{"formula": "LaNb2CuBrO7 (P4/mmm, Z = 1, powder)", "source": "measured", "volume of the conventional unit cell [Å³]": 178}
{"formula": "KYbSiS4 (P21, 14 atoms per cell, 298 K, diffraction)", "source": "measured", "volume of the conventional unit cell [Å³]": 337}
{"formula": "C8H11N5 (P-1, Z = 2, 173 K, diffraction)", "source": "measured", "volume of the conventional unit cell [Å³]": 459}
{"formula": "CrSb (P63/mmc, 4 atoms per cell, diffraction)", "source": "measured", "volume of the conventional unit cell [Å³]": 80}
{"formula": "AgBi(PSe3)2 (R-3, hexagonal axes, 60 atoms per cell, single crystal, 298 K, single-crystal X-ray diffraction)", "source": "measured", "volume of the conventional unit cell [Å³]": 1520}
{"formula": "Gd4TiSe4O4 (C2/m, Z = 2, diffraction)", "source": "measured", "volume of the conventional unit cell [Å³]": 509}
{"formula": "NbIr (P4/mmm, Z = 1, diffraction)", "source": "measured", "volume of the conventional unit cell [Å³]": 31}
{"formula": "PdTe (P63/mmc, 4 atoms per cell, powder XRD)", "source": "measured", "volume of the conventional unit cell [Å³]": 85}
{"formula": "Ga5IrU (HoCoGa5 type, P4/mmm, Z = 1, diffraction)", "source": "measured", "volume of the conventional unit cell [Å³]": 126}
{"formula": "K2SnCl6 (Fm-3m, Z = 4, diffraction)", "source": "measured", "volume of the conventional unit cell [Å³]": 988}
{"formula": "BaGe2 (alpha-ThSi2 type, high-pressure phase, I41/amd, Z = 4, X-ray diffraction)", "source": "measured", "volume of the conventional unit cell [Å³]": 333}
{"formula": "C8H9Cl2NO4 (P-1, 48 atoms per cell, 303 K, diffraction)", "source": "measured", "volume of the conventional unit cell [Å³]": 526}
{"formula": "MgMnSiO4 (alloy, Pnma, Z = 4, powder X-ray diffraction)", "source": "measured", "volume of the conventional unit cell [Å³]": 308}
{"formula": "Mg2SiO4 (Fd-3m, Z = 8, diffraction)", "source": "measured", "volume of the conventional unit cell [Å³]": 524}
{"formula": "FeSn2 (C16, I4/mcm, 12 atoms per cell)", "source": "measured", "volume of the conventional unit cell [Å³]": 228}
{"formula": "FeH4C2O6 (C2/c, Z = 4, 293 K, diffraction)", "source": "measured", "volume of the conventional unit cell [Å³]": 519}
{"formula": "SiC (α, hexagonal, P63mc, 4 atoms per cell)", "source": "measured", "volume of the conventional unit cell [Å³]": 41}
{"formula": "Al3Ti (I4/mmm, Z = 2, diffraction)", "source": "measured", "volume of the conventional unit cell [Å³]": 128}
{"formula": "SrAu (P21/m, 40 atoms per cell, diffraction)", "source": "measured", "volume of the conventional unit cell [Å³]": 1160}
{"formula": "ReO3 (cubic ReO3 type, Pm-3m, 4 atoms per cell, X-ray diffraction)", "source": "measured", "volume of the conventional unit cell [Å³]": 53}
{"formula": "Mg2TiO4 (qandilite, Fd-3m, 56 atoms per cell, powder, 298 K, XRD Rietveld)", "source": "measured", "volume of the conventional unit cell [Å³]": 602}
{"formula": "NbN (rock salt, Fm-3m, 8 atoms per cell)", "source": "measured", "volume of the conventional unit cell [Å³]": 86}
{"formula": "HoFeC2 (Amm2, 8 atoms per cell, polycrystal, powder diffraction)", "source": "measured", "volume of the conventional unit cell [Å³]": 97}
{"formula": "KOs2O6 (Fd-3m, 72 atoms per cell)", "source": "measured", "volume of the conventional unit cell [Å³]": 1030}